| Formula | Symmetry | Case | Method | Remark | Result | measured |
|---|---|---|---|---|---|---|
| HgMg2Se3 | Cc | (33-1)-oriented surface | r2SCAN meta-GGA | - | surface energy per unit area 0.41 J/m2 | - |
| Pd9Cu2Ag | P4/mmm | - | r2SCAN meta-GGA | - | d_NN(Pd–Cu) 2.70 angstrom; Pd–Pd nearest-neighbor distance 2.70 angstrom; d_NN(Pd–Ag) 2.75 angstrom | - |
| Ru2LaBaGe2 | P4mm | - | r2SCAN meta-GGA | - | Ba 5d projected DOS at the Fermi level (states/eV per Ba atom) 1.10; La 5d projected DOS at the Fermi level (states/eV per La atom) 0.78; La 4f projected DOS at the Fermi level (states/eV per La atom) 0.045; Ru 4d projected DOS at the Fermi level (states/eV per Ru atom) 0.42; Ge 4s projected DOS at the Fermi level (states/eV per Ge atom) 0.019; Ge 4p projected DOS at the Fermi level (states/eV per Ge atom) 0.23 | - |
| β-Si3N4 | P63/m | Ge on Si's site next to P on Si's site | HSE06 hybrid DFT | Ge_Si–P_Si(-5) has rearranged away from the named sites; some electrons of Ge_Si–P_Si(-5) may be the host's own; Ge_Si–P_Si(-5) may not be converged; shallow levels aren't counted | q_min (most negative stable charge) -5 e | - |
| AlHf6N | R-3 | - | r2SCAN meta-GGA | - | elastic modulus c11 213 GPa; elastic modulus c12 87.5 GPa; elastic modulus c13 80.5 GPa; elastic modulus c33 258 GPa; elastic modulus c44 53.1 GPa; elastic modulus c14 10.7 GPa | - |
| As2O5 | P2_12_12_1 | F_O defect, site 4a at 0.1 0.32 0.54 | r2SCAN with HSE06 band edges | further charges may be stable | unpaired-electron count n_unp at a net charge of +1 0.00; unpaired-electron count n_unp at a net charge of 0 1 | - |
| Ir2Ti | Immm | (110)-oriented surface | r2SCAN meta-GGA | - | WF 4.68 eV | - |
| Nb4As3Se | P-6m2 | - | r2SCAN meta-GGA | - | heat of formation -0.80 eV atom⁻¹ | - |
| PdSr | Cmcm | (010)-oriented surface, outermost layer Sr, subsurface Pd | r2SCAN meta-GGA | - | WF 2.53 eV | - |
| pyrochlore Hf2Nd2O7 | - | - | HSE06 hybrid DFT | 4f levels left out | theoretical minimum direct energy gap 5.52 eV | band gap 5.0 eV (single crystal, ultraviolet absorption) |
| ordered AuCd0.75Zn0.25 | P4/mmm | start: r²SCAN | G0W0@r2SCAN | - | G0W0 electron lifetime at 2 eV 19.6 fs; electron λ_inel (2 eV, G₀W₀) 27.9 nm; τ_h at 2 eV (G₀W₀) 16.5 fs; G0W0 hole inelastic mean free path at 2 eV 19.5 nm; electron λ_inel (5 eV, G₀W₀) 5.0 nm | - |
| B1 HfC | - | +1.5% uniaxial strain along [110] | OFR2 | - | volume 12.4 Å³ per atom | - |
| LuLa3S6 | P3m1 | - | SCAN0 | - | theoretical E_g 3.89 eV | - |
| ordered In0.25Ga0.5Al0.25As | P-42m | - | MACE-MPA-0 (machine-learned potential) | - | lowest zone-center optical phonon frequency (negative if imaginary) 62.61 cm-1 | - |
| Y6P2NS3 | C2/m | - | r2SCAN meta-GGA | - | abs. cross section per particle volume (small sphere in water, 400–700 nm) 14 μm²/μm³; abs. cross section per particle volume (small sphere in water, 700–1350 nm) 25 μm²/μm³ | - |
| BaZr(BO3)2 | R-3 | O vacancy | DD-RSH-CAM | further charges may be stable | E(2+/0) - E_VBM 4.77 eV; E_CBM - E(2+/0) 3.40 eV; E(0/−) - E_VBM 6.72 eV; E_CBM - E(0/−) 1.45 eV; E(−/2−) - E_VBM 7.32 eV; E_CBM - E(−/2−) 0.85 eV | - |
| Sr3GeO | Imma | - | r2SCAN+rVV10 | - | average Bader charge of Sr 1.34 e; average Bader charge of Ge -2.46 e; average Bader charge of O -1.55 e | - |
| ordered In0.5Ga0.5S | P2_1/m | (010)-oriented surface, 7.3 Å film | HSE06 hybrid DFT | - | theoretical direct band gap 2.564 eV | - |
| 6H-MgRbF3 | - | H_i defect, in the growth that favours it most | r2SCAN with HSE06 band edges | - | defect formation energy with E_F halfway between the VBM and CBM 1.63 eV | - |
| Cu2BaTe2 | I4/mmm | - | TM | - | heat of formation -0.70 eV atom⁻¹ | - |
| Zn8Au6Ge | R-3 | - | r2SCAN meta-GGA | - | elastic modulus c15 8.3 GPa | - |
| P4N4Br8 | P4_2/n | - | r2SCAN+rVV10 | - | electron DOS mass m_de 1.8 m₀; effective DOS N_c (T = 300 K) 6e+19 cm⁻³; energy difference between the first and second conduction bands 0.00 eV; effective mass of a hole (m*_h) 18 m₀; hole DOS mass m_dh 13 m₀; effective density of states at the valence band edge at 300 K 1.2e+21 cm⁻³ | - |
| crystalline MoV on amorphous HfO2 with 2 O/nm² between them | - | - | r2SCAN with HSE06 band edges | a learned potential made the glass; doubtful | p-SBH 4.084 eV | - |
| GaLa3O6 | Cmc2_1 | - | derived from the RPA on formation and cohesion (on r2SCAN's orbitals) | - | random-phase approximation (RPA) formation energy E_f normalized per O atom -5.50 eV | - |